Simulation summary

Crystal & Space group & System & Functional & Remark & Result & measured \\
\hline
rhombohedral CsSbTe2 & R3m & - & vdW-DF2 & doubtful & hole mass (harmonic mean over directions) 2.147 m_e & - \\
orthorhombic BaMn2O4 & Pbcm & - & DFT-r2SCAN & - & density 5.58 g/cm³; energy above competing phases 66 meV/atom; cohesive energy 5.20 eV/atom & - \\
rhombohedral Co7Pd2S8 & R3m & double counting: fixed, bands: pbesol, kelvin: 600 & PBEsol+DMFT at 600 K with a fixed double counting, paramagnetic & - & paramagnet's gap by DMFT 0.0 eV; mass enhancement by DMFT 1.39; electronic heat capacity coefficient γ by DMFT, per formula unit 28.6 mJ/(mol K²); paramagnet's largest lasting local moment along one axis by DMFT 0.19 μB; largest instantaneous local moment along one axis by DMFT 1.51 μB & - \\
tetragonal NbPd4 & I4/m & (100)-oriented surface, t_film = 6.2 Å & DFT-HSE06 & - & work function 4.36 eV & - \\
orthorhombic ordered In0.5Ga0.5P0.5As0.5 & Pmn21 & - & DFT-r2SCAN & - & lowest optical phonon at the zone centre (negative if imaginary) 65.27 cm⁻¹ & - \\
Ca2GeSiN4 & I-4 & Ge vacancy & r2SCAN with HSE06 band edges & further charges may be stable & transition level above valence band (+4/+2) 0.90 eV; transition level below conduction band (+4/+2) 4.11 eV; transition level above valence band (-3/-4) 2.70 eV; transition level below conduction band (-3/-4) 2.31 eV & - \\
monoclinic Y2Cr4Ga3C3 & C2/c & - & DFT-r2SCAN & - & resistivity times mean free path along worst axis 62.1 ×10⁻¹⁶ Ω m² & - \\
tetragonal AuBi2 & I4/mmm & - & r2SCAN+rVV10 & - & plasma frequency along a 7.97 eV; plasma frequency along b 7.97 eV; plasma frequency along c 6.65 eV; highest plasma frequency of any direction 7.97 eV & - \\
BaCu9Ge4 & I4/mcm & (001) surface, ending in half a plane of Ba over 2 Cu & DFT-r2SCAN & - & tensile surface stress averaged over directions 1.8 N/m & - \\
hexagonal AuInS2 & P63/mmc & - & DFT-r2SCAN & - & hole mass (in the ab plane) 0.85 m_e; hole mass (along c) 0.44 m_e & - \\
YScAlN3 & P3m1 & +1% uniaxial strain along [0001] & DFT-PBEsol & - & lowest optical phonon at the zone centre (negative if imaginary) 141.8 cm⁻¹; mean lattice thermal conductivity at 300 K 7.795 W/(m K); lattice thermal conductivity across the c axis at 300 K 8.145 W/(m K); lattice thermal conductivity along the c axis at 300 K 7.094 W/(m K); mean lattice thermal conductivity at 300 K with a single isotope of each element 7.795 W/(m K) & - \\
tetragonal Ba3PbF8 & I4/mmm & - & r2SCAN shifted to the HSE06 gap & - & onset of direct absorption at 1 per μm 7.16 eV; calculated onset above band gap 0.25 eV; onset of direct absorption at 10 per μm 7.19 eV; direct absorption at 589 nm 0.00 per μm; efficiency of an ideal solar cell 0.5 μm thick by direct absorption 0.0 % & - \\
orthorhombic CaIrZnAl & Amm2 & - & DFT-r2SCAN & - & colour CIELAB (L*) 80; colour CIELAB (a*) -2; colour CIELAB (b*) 3; colour CIELAB (C*) 4 & - \\
orthorhombic TiCoRhCu & Pmmm & - & DFT-r2SCAN & - & plasma frequency 3.72 eV; rms Fermi velocity 4.34 ×10⁵ m/s; resistivity times mean free path 16.6 ×10⁻¹⁶ Ω m²; lowest plasma frequency 2.89 eV; highest plasma frequency 4.20 eV; resistivity times mean free path along best axis 12.8 ×10⁻¹⁶ Ω m² & - \\
monoclinic K2Ag4S3 & C2/m & V_{Ag}, Wyckoff 4i, at 0.49 0 0.62 in direct coordinates & DFT-HSE06 & - & transition level above valence band (0/-1) 0.03 eV; transition level below conduction band (0/-1) 0.85 eV & - \\
HfP2Se6 & R3 & - & r2SCAN+rVV10 & - & hole mass (in the ab plane) 1.2 m_e; hole mass (along c) 6.3 m_e & - \\
orthorhombic MnCoAlSi & Pmmm & - & DFT-r2SCAN & - & mean Bader charge (Mn) -0.81 e; mean Bader charge (Co) -1.20 e; mean Bader charge (Al) 2.12 e; mean Bader charge (Si) -0.11 e & - \\
orthorhombic lithium amide & P21212 & - & vdW-DF3-opt2 & - & volume 7.6 Å³/atom & LiNH2 (I-4): volume = 8.13 Å³/atom (diffraction) \\
trigonal HfAl4C4 & P-3m1 & - & r2SCAN + SOC & The undoped crystal's own electrons and holes change the coefficient by 10 μV/K or more up to 10²¹ per cm³ at 300 K, up to 10²¹ at 600 K and up to 10²¹ at 900 K, and the second set's often at heavier doping and lower temperature too. Those values, of which some even have their sign reversed, hang on the overlap, and on giving electrons and holes the same relaxation time. r2SCAN can close a real gap & undoped Seebeck coefficient (a, 300 K) 1 μV/K; undoped Seebeck coefficient (a, 600 K) 0 μV/K & - \\
CrGe2F6 & C2/c & - & r2SCAN+U+rVV10 & - & field gradient Vzz (Cr) 6.49 ×10²¹ V/m²; field gradient's asymmetry (Cr) 0.20; quadrupole coupling size (Cr) 23.5 MHz; highest NQR line (Cr) 11.8 MHz; field gradient Vzz (Ge) -19.7 ×10²¹ V/m²; field gradient's asymmetry (Ge) 0.36 & - \\
hexagonal MgNi6As3P & P-6m2 & - & DFT-r2SCAN & - & absorption of a small sphere in water (400 to 700 nm) 18 μm²/μm³; absorption of a small sphere in water (700 to 1350 nm) 6.8 μm²/μm³ & - \\
orthorhombic V2Ni2Ga & Cmmm & - & DFT-r2SCAN & - & elastic constant (C44) 2.7 GPa; elastic constant (C55) 66.5 GPa; elastic constant (C66) 110 GPa & - \\
Ir (111) on rock salt-type KCl (001) & - & - & r2SCAN+rVV10 with HSE06 band edges & - & electron barrier 3.69 eV & - \\
tetragonal Ba4Zr3TiO12 & P4/mmm & - & DFT-r2SCAN & has imaginary modes & electronic permittivity 4.80; refractive index 2.19; birefringence 0.012; reflectance below the gap 0.139; electronic polarisability 38.3 Å³ per formula unit; highest polar longitudinal frequency 730 cm-1 & - \\